Computed values

Calculations on CeO8SrTa2 (C2) with r2SCAN meta-GGA yield a mean atomic volume of 13.1 Å^3/atom. Calculations on Cl6LiScTl2 (R-3) with r2SCAN+rVV10 yield a mean atomic volume of 24.4 Å^3/atom. With r2SCAN meta-GGA, we obtain for DyO2Rb (R-3m) a mean atomic volume of 17.1 Å^3/atom. When it is measured, the volume is 16.96 Å³/atom (diffraction). Calculations on graphite (C) (P63/mmc) with DFT-LDA yield a mean atomic volume of 8.4 Å^3/atom. Measurements on C (P63/mmc) find a volume of 8.82 Å³/atom (diffraction). Calculations on Ba2GaNi (Cmcm) with r2SCAN meta-GGA yield a mean atomic volume of 37.9 Å^3/atom. Calculations on CrB (Cmcm) with DFT (PBE) yield a mean atomic volume of 8.3 Å^3/atom. When it is measured, the volume is 8.55 Å³/atom (diffraction). Calculations on Li2Ca(SO4)2 (C2/c) with r2SCAN meta-GGA yield a mean atomic volume of 11.9 Å^3/atom. With HSE06+D3, we obtain for HfS2Se (Pm) a mean atomic volume of 20.5 Å^3/atom. Calculations on SmScO3 (Pnma) with r2SCAN meta-GGA yield a mean atomic volume of 12.7 Å^3/atom. In the lab, it shows a volume of 12.70 Å³/atom (diffraction). With r2SCAN+D4, we obtain for MoO2(OH)2·H2O (C2) a mean atomic volume of 10.5 Å^3/atom. With r2SCAN meta-GGA, we obtain for F6MgZr (Imm2) a mean atomic volume of 17.4 Å^3/atom. With r2SCAN meta-GGA, we obtain for Au3In10 (Pm-3m) a mean atomic volume of 25.2 Å^3/atom. With r2SCAN+U, we obtain for Fe2(PO4)Cl (Fddd) a mean atomic volume of 13.4 Å^3/atom. As measured, Fe2(PO4)Cl (C2/c) has a volume of 13.54 Å³/atom (diffraction). Calculations on fluorite-type H2Lu (Fm-3m) with revPBE yield a mean atomic volume of 10.7 Å^3/atom. In the lab, it shows a volume of 10.62 Å³/atom (diffraction). Calculations on B2NP (P-4m2) (-1.5% biaxial strain in the (001) plane) with r2SCAN meta-GGA yield a mean atomic volume of 8.4 Å^3/atom. Calculations on Li2NaSe4Ta (P-42m) with r2SCAN+rVV10 yield a mean atomic volume of 33.9 Å^3/atom. With DFT-LDA, we obtain for F6K2MgZn (Fm-3m) a mean atomic volume of 12.2 Å^3/atom. With DFT-LDA, we obtain for B4ScY (Pmmm) a mean atomic volume of 10.6 Å^3/atom. With r2SCAN meta-GGA, we obtain for RhSr (Pnma) a mean atomic volume of 27.4 Å^3/atom. Calculations on rock-salt InN (Fm-3m) (+1.5% biaxial strain in the (001) plane) with RPBE yield a mean atomic volume of 13.5 Å^3/atom. Measurements on unstrained InN (P63mc) find a volume of 15.39 Å³/atom (diffraction). Calculations on ordered GaSe0.5S0.5 (R3m) with HSE06+D3 yield a mean atomic volume of 22.3 Å^3/atom. Calculations on beta-cristobalite SiO2 (I-42d) (+1.5% biaxial strain in the (001) plane) with r2SCAN meta-GGA yield a mean atomic volume of 15.4 Å^3/atom. As measured, unstrained SiO2 (P3221) has a volume of 12.56 Å³/atom (diffraction). Calculations on Ni3PtRh5 (Imm2) with DFT (PBEsol) yield a mean atomic volume of 12.7 Å^3/atom. Calculations on tetragonal CsO2 with r2SCAN meta-GGA yield a mean atomic volume of 23.1 Å^3/atom. Experimentally, it has a volume of 24.55 Å³/atom (diffraction). Calculations on K3O12U4 (C2/m) with r2SCAN+U yield a mean atomic volume of 19.0 Å^3/atom. With PET-OMAD-S (machine-learned potential), we obtain for ordered LiI0.25Br0.75 (Pm-3m) a mean atomic volume of 21.5 Å^3/atom. With optB86b-vdW, we obtain for Br2FSb (Cm) a mean atomic volume of 28.0 Å^3/atom. With r2SCAN meta-GGA, we obtain for HoIn2Li (Cmcm) a mean atomic volume of 22.8 Å^3/atom. Calculations on CInLu3 (Pm-3m) with r2SCAN meta-GGA yield a mean atomic volume of 21.5 Å^3/atom. Calculations on CuLuSSe (P3m1) with r2SCAN meta-GGA yield a mean atomic volume of 20.6 Å^3/atom. With DFT (PBEsol), we obtain for hexagonal B2Nb a mean atomic volume of 9.1 Å^3/atom. Calculations on CsAu3Se2 (P-3m1) with SCAN yield a mean atomic volume of 30.7 Å^3/atom. In experiments on it, the volume is 29.64 Å³/atom (diffraction).